Heusler-type trimanganese silicide by r²SCAN → D_calc 7.12 g/cm^3, ΔE vs. competing phases 80 meV atom⁻¹, E_coh per atom 3.79 eV/atom, density of states at the Fermi energy 0.52 per eV per atom [experimental value: density = 6.6 g/cm³ (cubic, theoretical density)]
MnAl (manganese aluminum) (Pm-3m), uniaxial strain ∥ [111]: -1.5% by HSE → calculated E_g 0.00 eV
Sr2Bi2O2S3 (C2/m) by r²SCAN → dE_g/dP -33.3 meV/GPa, calculated band gap volume deformation potential 1.57 eV, calculated derivative of the smallest direct gap with respect to ln V 0.32 eV, bulk modulus of elasticity 47.0 GPa
IrGa intermetallic (C2/m), spin-unpolarized by r²SCAN → mean atomic volume 14.0 Å3/atom [experimental value: IrGa (Pm-3m): volume = 13.55 Å³/atom (diffraction)]
Sr2IrRuFe2Pb4 (C222) by optB88-vdW (remark: doubtful: it includes the strain energy of another functional's geometry) → ΔE_f 0.18 eV/atom
LaBiO3 (R3c), holes by r2SCAN + SOC → Seebeck coefficient (1e+18 cm⁻³ doping, 300 K) 736 uV/K, Seebeck coefficient (1e+19 cm⁻³ doping, 300 K) 538 uV/K, Seebeck coefficient (1e+20 cm⁻³ doping, 300 K) 343 uV/K, Seebeck coefficient (1e+21 cm⁻³ doping, 300 K) 173 uV/K
Ag2PO3F (silver monofluorophosphate) (C2/c) by r²SCAN → number of electrons in occupied 4d states per Ag atom 9.9, occupied Ag 4d band center relative to the valence band maximum -1.72 eV, number of electrons in occupied 3p states per P atom 1.1, occupied P 3p band center relative to the valence band maximum -6.31 eV, number of electrons in occupied 2p states per O atom 5.0, occupied O 2p band center relative to the valence band maximum -4.03 eV
CaCuZn3 (Cmcm) by r²SCAN → DOS at the Fermi level 0.45 per eV per atom
Mg2HgZnS4 (magnesium mercury zinc sulfide) (I-42m), (102) slab by r²SCAN → E_vac − E_VBM 6.45 eV
C2H8N8O6 (P-1) by HSE → calculated min. direct gap 2.63 eV, calculated electronic band gap E_g with SOC included 2.63 eV
Ba2Zn4Ge3Bi (P-4m2) by r²SCAN → number of electrons in occupied 5p states per Ba atom 6.0, barycentre of the filled part of the Ba 5p band referenced to the Fermi energy -13.88 eV, number of electrons in occupied 3d states per Zn atom 10, barycentre of the filled part of the Zn 3d band referenced to the Fermi energy -7.64 eV, number of electrons in occupied 4s states per Ge atom 1.8, barycentre of the filled part of the Ge 4s band referenced to the Fermi energy -8.36 eV
PtTe2 (platinum ditelluride) (Pnnm) by BEEF-vdW (remark: without LO-TO splitting) → ω_max(Γ) 143 cm⁻¹
Rb6Si10O23 (Amm2) by HSE → calculated min. direct gap 6.27 eV, calculated electronic band gap E_g with SOC included 6.17 eV
BaY2Si2O7F2 (P-1), O antisite on the F site, atomic position 2i: 0.35, 0.48, 0.07 by HSE → (-/0) charge transition level above the VBM 1.94 eV, (-/0) charge transition level below the CBM 4.99 eV
MgCu4Al intermetallic (F-43m) by HSE → calculated E_g 0.00 eV
Cu2Zn3(AsO4)4 (P1) by r2SCAN+U → calculated min. direct gap 0.87 eV